Computed values

With HSE12, we obtain for La2Au6In in Fm-3m, No. 225 (remark: doubtful) a density of states N(E) averaged over approximately EF ± 0.2 eV of 0.385 states/eV per atom.

Calculations on Cd3Hg2ZnS6 in P3m1, No. 156 with PET-OMAD-S (machine-learned potential) yield an isotropic shear modulus μ (Hill approximation) of 16.32 GPa, a VRH Young's modulus of 44.93 GPa, a stiffness matrix element C11 of 80.25 GPa, a stiffness matrix element C12 of 50.39 GPa, a stiffness matrix element C13 of 45.76 GPa and a stiffness matrix element C33 of 102.1 GPa.

With LDA, we obtain for hexagonal lanthanum oxysulfide in P-3m1, No. 164 a cell volume per atom of 19 Å^3/atom. Experiment gives it a volume of 19.70 Å³/atom (diffraction).

Calculations on electrons in the conduction band of AgCuAl2Te4 in I-4, No. 82 with HSE06 + spin-orbit coupling yield a peak thermoelectric power factor per relaxation time at 300 K for a thermopower magnitude of 100 μV/K or more of 1.6 ×10¹⁰ W/(m K² s) and a peak thermoelectric power factor per relaxation time at 600 K for a thermopower magnitude of 100 μV/K or more of 45 ×10¹⁰ W/(m K² s).

With r2SCAN, we obtain for Sr2Cu(PO4)2 in C2/m, No. 12 (600 K) a cubic force at classical thermal amplitudes (% of harmonic) of 20, a % of heat-carrying phonon scattering from 4ph processes of 23 and a tunnelling contribution as a percentage of thermal conductivity of 24.

Calculations on Y2Ga3Sn in Pmm2 with r2SCAN yield an E_form of -0.7 eV/atom.

Calculations on KGdTe2 in R-3m, No. 166 (+0.8% strain applied along the [0001] axis) with PBEsol yield a net magnetization of 1.8 μB/atom.

Calculations on Be3(PO4)2·2H2O in C2/c with r2SCAN yield a bulk modulus of 56 GPa.